DFT results

Tl3InSn3S8 (R-3m) was studied in r²SCAN+rVV10, where its V_zz at the Tl nucleus equals -13.5 ×10²¹ V/m², its (V_xx − V_yy)/V_zz at the Tl site equals 0.12, its V_zz at the In nucleus equals 0.78 ×10²¹ V/m², its (V_xx − V_yy)/V_zz at the In site equals 0.00, its In quadrupolar coupling magnitude equals 14.5 MHz and its highest nuclear quadrupole resonance frequency of indium equals 2.42 MHz. AcGaSe2 (P2_1/m) was studied in r²SCAN+rVV10, where its V_zz at the Ga nucleus equals -13.6 ×10²¹ V/m², its (V_xx − V_yy)/V_zz at the Ga site equals 0.11, its Ga quadrupolar coupling magnitude equals 56.1 MHz, its highest nuclear quadrupole resonance frequency of gallium equals 28.1 MHz, its V_zz at the Ac nucleus equals -4.38 ×10²¹ V/m² and its (V_xx − V_yy)/V_zz at the Ac site equals 0.36. Within r²SCAN, La2ScZrP4 (P2/m) is found to have a V_zz at the Sc nucleus of 0.41 ×10²¹ V/m², a (V_xx − V_yy)/V_zz at the Sc site of 0.67, a Sc quadrupolar coupling magnitude of 2.19 MHz, a highest nuclear quadrupole resonance frequency of scandium of 0.446 MHz, a V_zz at the Zr nucleus of 1.26 ×10²¹ V/m² and a (V_xx − V_yy)/V_zz at the Zr site of 0.54. FeIr5 (P4/mmm) was studied in r²SCAN, where its V_zz at the Fe nucleus equals -1.12 ×10²¹ V/m² and its (V_xx − V_yy)/V_zz at the Fe site equals 0.00. BaErFe4O7 (C2) was studied in r²SCAN+U, where its V_zz at the Ba nucleus equals -9.34 ×10²¹ V/m², its (V_xx − V_yy)/V_zz at the Ba site equals 0.79, its Ba quadrupolar coupling magnitude equals 53.3 MHz and its highest nuclear quadrupole resonance frequency of barium equals 29.3 MHz. Within r²SCAN, Cu4TeSeS2 (I-4) is found to have a V_zz at the Cu nucleus of 4.37 ×10²¹ V/m², a (V_xx − V_yy)/V_zz at the Cu site of 0.39, a Cu quadrupolar coupling magnitude of 23.3 MHz, a highest nuclear quadrupole resonance frequency of copper of 11.9 MHz, a V_zz at the Te nucleus of 1.75 ×10²¹ V/m² and a (V_xx − V_yy)/V_zz at the Te site of 0.00. C8H7CdFO6 (P-1) was studied in r²SCAN+rVV10, where its V_zz at the Cd nucleus equals 6.76 ×10²¹ V/m², its (V_xx − V_yy)/V_zz at the Cd site equals 0.81, its V_zz at the F nucleus equals 27.6 ×10²¹ V/m² and its (V_xx − V_yy)/V_zz at the F site equals 0.18. HfNi5 (F-43m) was studied in r²SCAN, where its V_zz at the Hf nucleus equals 0.00 ×10²¹ V/m². Within r²SCAN, monoclinic barium carbonate (P2_1/m) is found to have a V_zz at the Ba nucleus of 4.97 ×10²¹ V/m², a (V_xx − V_yy)/V_zz at the Ba site of 0.80, a Ba quadrupolar coupling magnitude of 28.4 MHz, a highest nuclear quadrupole resonance frequency of barium of 15.6 MHz, a V_zz at the C nucleus of 3.02 ×10²¹ V/m² and a (V_xx − V_yy)/V_zz at the C site of 0.02. In experiments on BaCO3 (Pnma), the field gradient asymmetry is 0.33 (for Ba, by nuclear magnetic resonance) and the quadrupole coupling is 17.4 MHz (for Ba, for ¹³⁷Ba, by nuclear magnetic resonance). Within r²SCAN, Sr2Pt4AgIn3 (P-4m2) is found to have a V_zz at the Sr nucleus of 3.72 ×10²¹ V/m², a (V_xx − V_yy)/V_zz at the Sr site of 0.35, a Sr quadrupolar coupling magnitude of 27.4 MHz, a highest nuclear quadrupole resonance frequency of strontium of 4.53 MHz and a (V_xx − V_yy)/V_zz at the Ag site of 0.00. ScZr2Al (I4/mmm) was studied in r²SCAN, where its V_zz at the Sc nucleus equals -1.24 ×10²¹ V/m², its (V_xx − V_yy)/V_zz at the Sc site equals 0.00, its Sc quadrupolar coupling magnitude equals 6.62 MHz, its highest nuclear quadrupole resonance frequency of scandium equals 1.42 MHz, its V_zz at the Zr nucleus equals 0.73 ×10²¹ V/m² and its (V_xx − V_yy)/V_zz at the Zr site equals 0.00. Within r²SCAN+rVV10, C8H8BF2LiN2O4 (P21/m) is found to have a V_zz at the Li nucleus of 0.154 ×10²¹ V/m², a (V_xx − V_yy)/V_zz at the Li site of 0.33, a Li quadrupolar coupling magnitude of 0.149 MHz, a highest nuclear quadrupole resonance frequency of lithium of 0.076 MHz, a V_zz at the B nucleus of 0.34 ×10²¹ V/m² and a (V_xx − V_yy)/V_zz at the B site of 0.29. Within r²SCAN, Zr3MnN (Cmcm) is found to have a V_zz at the Mn nucleus of 3.72 ×10²¹ V/m², a (V_xx − V_yy)/V_zz at the Mn site of 0.43, a Mn quadrupolar coupling magnitude of 29.7 MHz, a highest nuclear quadrupole resonance frequency of manganese of 8.61 MHz, a V_zz at the N nucleus of -0.38 ×10²¹ V/m² and a (V_xx − V_yy)/V_zz at the N site of 0.60. Within r²SCAN+rVV10, CsAg2LaBr6 (C2/m) is found to have a V_zz at the La nucleus of -1.10 ×10²¹ V/m², a (V_xx − V_yy)/V_zz at the La site of 0.69, a La quadrupolar coupling magnitude of 5.46 MHz and a highest nuclear quadrupole resonance frequency of lanthanum of 1.11 MHz. NaBa2OsO6 (Fm-3m) was studied in r²SCAN, where its V_zz at the Na nucleus equals 0.00 ×10²¹ V/m², its V_zz at the Ba nucleus equals 0.00 ×10²¹ V/m², its V_zz at the Os nucleus equals 0.00 ×10²¹ V/m², its V_zz at the O nucleus equals 2.25 ×10²¹ V/m², its (V_xx − V_yy)/V_zz at the O site equals 0.00 and its O quadrupolar coupling magnitude equals 1.39 MHz. Within r²SCAN, Ca2Ga2Al (C2/m) is found to have a V_zz at the Al nucleus of 0.98 ×10²¹ V/m², a (V_xx − V_yy)/V_zz at the Al site of 0.80, an Al quadrupolar coupling magnitude of 3.47 MHz and a highest nuclear quadrupole resonance frequency of aluminum of 0.948 MHz. CdZn3Se4 (P-4m2) was studied in r²SCAN+rVV10, where its V_zz at the Cd nucleus equals -4.63 ×10²¹ V/m² and its (V_xx − V_yy)/V_zz at the Cd site equals 0.00. Within r²SCAN+U, PbNiTeO6 (P-31c) is found to have a V_zz at the Pb nucleus of 20.5 ×10²¹ V/m², a (V_xx − V_yy)/V_zz at the Pb site of 0.00, a V_zz at the Ni nucleus of -0.26 ×10²¹ V/m², a (V_xx − V_yy)/V_zz at the Ni site of 0.00, a Ni quadrupolar coupling magnitude of 1.02 MHz and a highest nuclear quadrupole resonance frequency of nickel of 0.510 MHz. Pb2Cu(BO3)2 (P2_1/c) was studied in r²SCAN+U, where its V_zz at the Pb nucleus equals -17.6 ×10²¹ V/m², its (V_xx − V_yy)/V_zz at the Pb site equals 0.14, its V_zz at the Cu nucleus equals -6.98 ×10²¹ V/m², its (V_xx − V_yy)/V_zz at the Cu site equals 0.16, its Cu quadrupolar coupling magnitude equals 37.1 MHz and its highest nuclear quadrupole resonance frequency of copper equals 18.6 MHz. barium aluminum niobate (R-3m) was studied in r²SCAN, where its V_zz at the Nb nucleus equals 0.04 ×10²¹ V/m², its (V_xx − V_yy)/V_zz at the Nb site equals 0.00, its Nb quadrupolar coupling magnitude equals 0.309 MHz and its highest nuclear quadrupole resonance frequency of niobium equals 0.052 MHz. Within r²SCAN+rVV10, Ba2Au4SnSb3 (P-4m2) is found to have a V_zz at the Ba nucleus of 1.75 ×10²¹ V/m², a (V_xx − V_yy)/V_zz at the Ba site of 0.74, a Ba quadrupolar coupling magnitude of 9.98 MHz, a highest nuclear quadrupole resonance frequency of barium of 5.43 MHz, a V_zz at the Sn nucleus of -19.3 ×10²¹ V/m² and a (V_xx − V_yy)/V_zz at the Sn site of 0.00. C8H8ClCuN2 (P-1) was studied in r²SCAN+rVV10, where its V_zz at the Cl nucleus equals 10.1 ×10²¹ V/m², its (V_xx − V_yy)/V_zz at the Cl site equals 0.27, its Cl quadrupolar coupling magnitude equals 20.0 MHz and its highest nuclear quadrupole resonance frequency of chlorine equals 10.1 MHz. Nd4MgIr (F-43m) was studied in r²SCAN, where its V_zz at the Mg nucleus equals -0.01 ×10²¹ V/m². Within r²SCAN, Ca3Pd2Cu (Pnma) is found to have a V_zz at the Cu nucleus of 5.70 ×10²¹ V/m², a (V_xx − V_yy)/V_zz at the Cu site of 0.12, a Cu quadrupolar coupling magnitude of 30.3 MHz and a highest nuclear quadrupole resonance frequency of copper of 15.2 MHz. Within r²SCAN, SrPd2Ga3 (Cmcm) is found to have a V_zz at the Sr nucleus of -3.86 ×10²¹ V/m², a (V_xx − V_yy)/V_zz at the Sr site of 0.28, a Sr quadrupolar coupling magnitude of 28.4 MHz, a highest nuclear quadrupole resonance frequency of strontium of 4.71 MHz, a V_zz at the Pd nucleus of -4.20 ×10²¹ V/m² and a (V_xx − V_yy)/V_zz at the Pd site of 0.76. Within r²SCAN+rVV10, KF·2H2O (Pmc2_1) is found to have a V_zz at the K nucleus of 0.61 ×10²¹ V/m², a (V_xx − V_yy)/V_zz at the K site of 0.13, a K quadrupolar coupling magnitude of 0.885 MHz, a highest nuclear quadrupole resonance frequency of potassium of 0.444 MHz, a V_zz at the F nucleus of 1.24 ×10²¹ V/m² and a (V_xx − V_yy)/V_zz at the F site of 0.00. Sr2Ag3AuSb4 (P-4m2) was studied in r²SCAN+rVV10, where its V_zz at the Sr nucleus equals 1.50 ×10²¹ V/m², its (V_xx − V_yy)/V_zz at the Sr site equals 0.14, its Sr quadrupolar coupling magnitude equals 11.1 MHz and its highest nuclear quadrupole resonance frequency of strontium equals 1.84 MHz. CrPd5Pt2 (Pbam) was studied in r²SCAN, where its V_zz at the Cr nucleus equals 0.93 ×10²¹ V/m², its Cr quadrupolar coupling magnitude equals 3.36 MHz and its highest nuclear quadrupole resonance frequency of chromium equals 1.80 MHz. Within r²SCAN, Sr2Ca6RhAu (Fm-3m) is found to have a V_zz at the Sr nucleus of 0.00 ×10²¹ V/m², a V_zz at the Ca nucleus of -3.78 ×10²¹ V/m², a (V_xx − V_yy)/V_zz at the Ca site of 0.00, a Ca quadrupolar coupling magnitude of 3.73 MHz, a highest nuclear quadrupole resonance frequency of calcium of 0.799 MHz and a V_zz at the Rh nucleus of 0.00 ×10²¹ V/m². Sc2NbFe9 (R-3m) was studied in r²SCAN, where its V_zz at the Sc nucleus equals 0.75 ×10²¹ V/m², its (V_xx − V_yy)/V_zz at the Sc site equals 0.00, its Sc quadrupolar coupling magnitude equals 3.97 MHz, its highest nuclear quadrupole resonance frequency of scandium equals 0.851 MHz, its V_zz at the Nb nucleus equals 8.12 ×10²¹ V/m² and its (V_xx − V_yy)/V_zz at the Nb site equals 0.00. Within r²SCAN, YNiBi (P63mc) is found to have a V_zz at the Y nucleus of 1.59 ×10²¹ V/m², a (V_xx − V_yy)/V_zz at the Y site of 0.00, a V_zz at the Ni nucleus of -1.11 ×10²¹ V/m², a (V_xx − V_yy)/V_zz at the Ni site of 0.00, a Ni quadrupolar coupling magnitude of 4.34 MHz and a highest nuclear quadrupole resonance frequency of nickel of 2.17 MHz. Within r²SCAN+U, Tl4PbPu3O12 (Im-3m) is found to have a V_zz at the Tl nucleus of 7.59 ×10²¹ V/m², a (V_xx − V_yy)/V_zz at the Tl site of 0.20, a V_zz at the Pb nucleus of 1.15 ×10²¹ V/m² and a (V_xx − V_yy)/V_zz at the Pb site of 0.49.